Q: What does AMSET without the carriers' screening of phonons (r²SCAN's bands fitted to HSE06's, with spin-orbit coupling) give for orthorhombic germanium monosulfide?
A: The p-type Seebeck coefficient S (10¹⁹ cm⁻³, 600 K, AMSET) is 395 μV/K, the Fröhlich scattering rate for holes in the pristine material at 600 K is 149.1 per ps, the polar optical phonon (POP) fraction of intrinsic hole scattering at 600 K is 92 % and the σ (p = 10¹⁹ cm⁻³, 600 K, AMSET) is 16 S/cm.

Task: estimate the a calculation of effective masses (r²SCAN on HSE06's structure, without spin-orbit coupling) result for Sr3P2O2S6 (P-3m1).
Answer: splitting between the spin-up and spin-down conduction band minima 0.00 eV, splitting between the lowest and next conduction bands at the conduction band minimum 1.46 eV, smallest energy separation to the next band among states near the valence band maximum 0.30 eV, minimum eigenvalue of the hole effective-mass tensor 0.55 m_0, highest hole effective mass in any crystal direction 10.62 m_0 and abs(Ev↑ − Ev↓) 0.00 eV

Q: What does MPB, on r²SCAN with the gap of HSE06 give for GeB3 (Imma)?
A: The minimum pitch between two waveguides at 1550 nm is 1058 nm.

Task: estimate the r²SCAN+rVV10 result for substitutional iron on the manganese site (Fe_Mn) in rhombohedral MnCdBr4 (R-3m) (1 in 4).
Answer: M_tot per cell 19 μB and largest atomic spin magnetic moment 4.521 μB

Task: estimate the HSE06 + SOC result for the indium phosphide/In0.625Al0.375As0.1875P0.8125 interface grown on InP(001).
Answer: barrier height for electrons going from InP to In0.625Al0.375As0.1875P0.8125 0.411 eV, barrier height for holes going from InP to In0.625Al0.375As0.1875P0.8125 -0.007 eV, calculated energy gap of InP 1.384 eV and calculated energy gap of In0.625Al0.375As0.1875P0.8125 1.788 eV

Task: estimate the PBEsol result for triclinic BiSr2SbO2S3 (P-1) (P-1 order with 80% unlike pairs) (remark: doubtful: it relaxed to a cell whose proportions differ from the given one's by over 8%).
Answer: ΔHf -1.6 eV atom⁻¹

Task: estimate the r2SCAN result for rhombohedral GaS (gallium(II) sulfide) (R3m).
Answer: refractive index for light polarized perpendicular to the c axis 2.531 and n (E ∥ c) 2.214
Measurements on GaS (P63/mmc) find a refractive index of 2.715 (at 633 nm). Measurements on GaS (beta, hexagonal layered, P63/mmc) find a refractive index of 2.65 (single crystal, at 1000 nm, in the basal plane, 300 K, optical transmission and reflection).

Task: estimate the r²SCAN+rVV10 result for monoclinic C9H3Co2FO6 (C2/c).
Answer: elastic tensor component C46 24.3 GPa

Task: estimate the r²SCAN shifted to the HSE06 gap result for orthorhombic InSm3S6 (Pnnm) (remark: 4f levels left out).
Answer: calculated absorption onset energy minus bandgap 0.58 eV, energy at which direct absorption first reaches 10 per micrometre 3.32 eV, absorption coefficient at 589 nm from direct transitions 0.36 per μm and photovoltaic efficiency limit of a 0.5 μm film from direct optical transitions 14.1 %

Q: What does PBEsol give for rhombohedral IrAlF6 (R-3)?
A: The conduction-band effective mass is 3.40 m_0.

Task: estimate the r²SCAN+rVV10 result for tetragonal Ta2O5 (tantalum pentoxide) (I4/mmm).
Answer: crystallographic density Dx 5.90 g/cm^3, energy relative to the most stable decomposition products 161 meV per atom and cohesion energy 7.39 eV atom⁻¹
As measured, Ta2O5 (phase not stated) has a density of 8.2 g/cm³ (printed as specific gravity) and a cohesive energy of 7.16 eV per atom (atomization enthalpy at 298 K, from measured heats, thermochemical cycle).

Task: estimate the r2SCAN result for ScZr2Zn (P4mm).
Answer: Zn NQCC (absolute value) 3.26 MHz and highest zero-field quadrupole resonance frequency of the Zn nuclei 0.979 MHz

Q: What does r2SCAN give for monoclinic TaSr2TlO6 (P21/c)?
A: The ΔHf is -2.7 eV atom⁻¹.

Task: estimate the r2SCAN result for orthorhombic V4GdEu3O16 (C222).
Answer: distance to the convex hull 0.0 meV per atom, cohesion energy 6.16 eV atom⁻¹ and crystallographic density Dx 5.35 g/cm^3

Task: estimate the HSE06 result for MgV2O4 (Cmcm) (remark: not the ground state; doubtful).
Answer: ΔHf -2.7 eV atom⁻¹

Q: What does r²SCAN with HSE06 band edges give for interstitial hydrogen (H_i) in rhombohedral W2Ag3Na3O6F6 (R-3) (in equilibrium with the phases into which the crystal would decompose)?
A: The formation energy (charge +1, Fermi level at VBM) is -0.56 eV, the formation energy (charge 0, Fermi level at VBM) is 2.24 eV and the formation energy (charge -1, Fermi level at VBM) is 4.59 eV.

Task: estimate the r2SCAN result for tetragonal Nb3B2 (P4/mbm).
Answer: calculated Eg 0.0 eV
Experiment gives it a band gap of 0 eV (metallic, no gap).

Q: What does r²SCAN+U give for orthorhombic SnMn2PbO8 (Cmmm)?
A: The principal EFG component Vzz at the Pb site is -10.1 ×10²¹ V/m², the Pb-site field-gradient asymmetry parameter is 0.01, the principal EFG component Vzz at the Mn site is 3.32 ×10²¹ V/m², the Mn-site field-gradient asymmetry parameter is 0.82, the Mn NQCC (absolute value) is 26.5 MHz and the highest zero-field quadrupole resonance frequency of the Mn nuclei is 7.21 MHz.

Q: What does HSE06 give for Li2TlBiCl6 (R-3)?
A: The calculated Eg is 4.1 eV.

Q: What does r²SCAN+rVV10 and r²SCAN give for orthorhombic BPS4 (boron thiophosphate) (I222)?
A: The elastic tensor component C44 is 11.1 GPa, the elastic tensor component C55 is 7.1 GPa and the elastic tensor component C66 is 0.9 GPa.

Q: What does r2SCAN give for tetragonal GaZnLiF6 (P42nm)?
A: The basal-plane hole effective mass is 2.1 m_0.

Task: estimate the r²SCAN+rVV10 with HSE06 band edges result for interstitial hydrogen (H_i) in orthorhombic bismuth selenide (Pnma).
Answer: (+/−) CTL above the VBM 1.19 eV and (+/−) CTL below the CBM 0.34 eV

Task: estimate the r2SCAN result for ScTiN (Pnma).
Answer: Sc 3d partial density of states at the Fermi level per eV per Sc atom 0.47, Ti 3d partial density of states at the Fermi level per eV per Ti atom 0.89 and N 2p partial density of states at the Fermi level per eV per N atom 0.061

Q: What does r2SCAN give for alpha-sodium aluminate?
A: The bulk modulus B0 is 150 GPa.